DFT results

r2SCAN0 run on Rb2HfO3 (Cmcm) finished: mean atomic volume = 19.1 Å3/atom
r2SCAN+rVV10 run on PtRb₂FrO₂ (Pnnm, orthorhombic) finished: mean atomic volume = 26.5 Å3/atom
MACE-MPA-0 (machine-learned potential) run on MgV2O6 (C2/m), -1.2% uniaxial strain along [100] (remark: doubtful: a label or description may not fit the structure that was computed) finished: mean atomic volume = 14.1 Å3/atom; vs measured: unstrained MgV2O6 (C2/m): volume = 11.28 Å³/atom (diffraction)
r2SCAN run on PuMgSr₂S₅ (Cmc2₁, orthorhombic) finished: mean atomic volume = 24.4 Å3/atom